DFT results

InCrBr2F [P4/mmm] was studied in HSE06, where its largest magnitude of the magnetisation integrated over one Cr-centred atomic sphere equals 3.07 Bohr magnetons.
Within r²SCAN, TlPbGaS3 [Cmcm] is found to have a r²SCAN bandgap excluding SOC of 1.25 eV.
a Zn2SnO4(100) [spinel (110)]/Mg2Si(110) stack was studied in r2SCAN+rVV10, where its ideal work of separation (W_sep) equals 2.37 J m⁻² and its smallest cross-interface atomic separation equals 1.78 Å.
Within r²SCAN, Al2S3 [R-3c] is found to have a lattice thermal conductivity along the a axis at 300 K from the Boltzmann transport equation with r2SCAN of 9.38 W m⁻¹ K⁻¹, a κ_L along b at 300 K (r2SCAN, phonon BTE) of 9.38 W m⁻¹ K⁻¹, a lattice thermal conductivity along the c axis at 300 K (BTE, r2SCAN) of 12.80 W m⁻¹ K⁻¹, a Λ_50 at 300 K (phonon BTE, r2SCAN) of 23.0 nm, a mean κ_lat at 300 K with no phonon–isotope scattering (r2SCAN phonon BTE) of 10.60 W m⁻¹ K⁻¹ and a four-phonon scattering rate of heat-carrying phonons normalized to their total rate at 300 K (Boltzmann equation, r2SCAN functional) of 5.3 %.
Sr2Y3Te6 [C2/m] was studied in r2SCAN+rVV10, from the optical spectrum, where its intraband plasma frequency equals 2.39 eV.
A neutral palladium-on-gold antisite (7-fold site) in Ba6PdAu2Ag [R3] (30-atom supercell) was studied in r2SCAN+SOC, where its DOS within ~0.4 eV of E_F equals 0.671 states/eV per atom.
Within r2SCAN+rVV10, Cs2PbMgI6 [Fm-3m] is found to have a highest zero-field quadrupole resonance frequency of the I nuclei of 154 MHz.
Within r2SCAN+rVV10, C12H12ClFN2O3 [P-1] is found to have a mean Bader charge on carbon atoms of 0.38 e, a mean Bader charge on hydrogen atoms of 0.11 e, a mean Bader charge on oxygen atoms of -1.18 e, a mean Bader charge on nitrogen atoms of -0.70 e, a mean Bader charge on chlorine atoms of -0.30 e and a mean Bader charge on fluorine atoms of -0.69 e.
Within r²SCAN, In18O19 [Imm2] (temperature: 300) is found to have a four-phonon scattering rate of heat-carrying phonons normalized to their total rate at 300 K (Boltzmann equation, r2SCAN functional) of 30.2 % and a Λ_50 at 300 K (phonon BTE, r2SCAN) of 31.7 nm.
Fe4O3F5 [Cm] was studied in r2SCAN+U, where its total magnetic moment per atom equals 0.08 μB/atom.
Pt2AuGe4 [R-3m] was studied in r²SCAN, where its λ_dip (reflectance) equals 520 nm and its reflectance at the local minimum of the reflection spectrum equals 55 %.
NiSbS [Pmn2_1] was studied in r²SCAN, where its avg. spin mag. moment per Ni (own + induced) equals 0.47 Bohr magnetons.
Within r2SCAN with HSE06 band edges, C on P's site in B2AsP [P-4m2] (in the growth that favours it most) is found to have a formation energy (charge 0, Fermi level at VBM) of 2.40 eV and a formation energy (charge -1, Fermi level at VBM) of 2.46 eV.
NiPbH6 [R-3m] (+1.2% (10-10) biaxial strain) was studied in HSE06, where its calculated band-gap energy equals 3.03 eV.
A scandium atom occupying a gallium lattice site in β-GaN (1/16 substitution) was studied in r²SCAN, where its cell parameter a equals 4.530 Å, its ⟨d_NN⟩ (dopant site, 4-fold coordination) equals 2.066 Å and its ΔV_atom/V_atom equals 1.590 %.
Within HSE06, K2Li2ThO4 [C2/m] is found to have a calculated band-gap energy of 5.09 eV.
Within r²SCAN, CuIn5S4Se4 [P-42m] (remark: without LO-TO splitting) is found to have a highest-frequency Γ mode without LO–TO splitting of 323 cm⁻¹.
a MoSi2(110)/La2O2Te(103) stack, coincidence cell 4 was studied in r2SCAN+rVV10, where its smallest cross-interface atomic separation equals 1.73 Å and its interfacial dipole shift equals 1.28 eV.
Within r²SCAN, HfZr2N [Cmc2_1] is found to have a calculated band-gap energy of 0.00 eV.
Within r²SCAN, Sc2Zr2Rh3 [R-3m] is found to have a L* of 75, an a* coordinate in CIELAB color space of 1, a b* of 11 and a C* of 11.
Within HSE06, RbZnO [Immm] is found to have a calculated band-gap energy of 1.86 eV.
Na6ICl5 [C2/m] was studied in r2SCAN+rVV10, where its energy above the convex hull equals 26 meV per atom, its energy of cohesion equals 3.24 eV per atom, its volumetric mass density equals 2.60 g/cm³ and its formation energy with SOC equals -2.006 eV per atom.
TiTaGe [I4/mmm] was studied in GGA-PBEsol, where its DOS within ~0.2 eV of E_F equals 0.555 states/eV per atom, its G_H equals 39.54 GPa, its VRH-averaged elastic modulus E equals 109.5 GPa, its elastic stiffness coefficient c11 equals 189.9 GPa, its elastic stiffness coefficient c12 equals 187.8 GPa and its elastic stiffness coefficient c13 equals 86.35 GPa.
low-pressure Mg3BN3 (-0.75% (0001) biaxial strain) was studied in GGA-PBEsol, where its lowest optical-branch frequency at the BZ center (negative for an imaginary mode) equals 49.80 cm⁻¹.
Within r²SCAN, MgIr2Sn [P4/mmm] is found to have an electronic DOS at the Fermi energy of 0.31 per eV per atom.
Be2SiO4 [Pnma] was studied in r²SCAN, where its V/N equals 8.7 Å³ per atom. Measurements on Be2SiO4 (R-3) find a volume of 8.85 Å³/atom (diffraction).
Within r2SCAN+U+rVV10, Bi-2201 (Sr2Bi2CuO6) [Cccm] is found to have a modulus of the Cu atomic spin moment with SO coupling of 0.51 Bohr magnetons.
Ce2Ni3ZnSi4 [P-4m2] was studied in HSE06, where its calculated band-gap energy equals 0.00 eV.
C12H16FeN6O2S2 [P-1] was studied in r2SCAN+rVV10, where its hole effective mass at 8° from the c axis equals 30 m₀.
Gd3TaO7 [Pnma] was studied in r²SCAN, where its modulus of the Gd atomic spin moment with SO coupling equals 6.83 Bohr magnetons.
Within r²SCAN, Pd8AlSe2 [C2/m] is found to have a principal EFG component V_zz at the Al site of 1.75 ×10²¹ V/m², an aluminum electric field gradient (EFG) asymmetry parameter of 0.44, an abs(C_Q) for Al of 6.21 MHz, a highest zero-field quadrupole resonance frequency of the Al nuclei of 1.80 MHz, a principal EFG component V_zz at the Se site of 4.31 ×10²¹ V/m² and a selenium electric field gradient (EFG) asymmetry parameter of 0.62.
CaLaGa4 [Immm] was studied in r²SCAN, where its elastic constant C44 equals 41.7 GPa, its elastic constant C55 equals 41.7 GPa and its elastic constant C66 equals 57.8 GPa.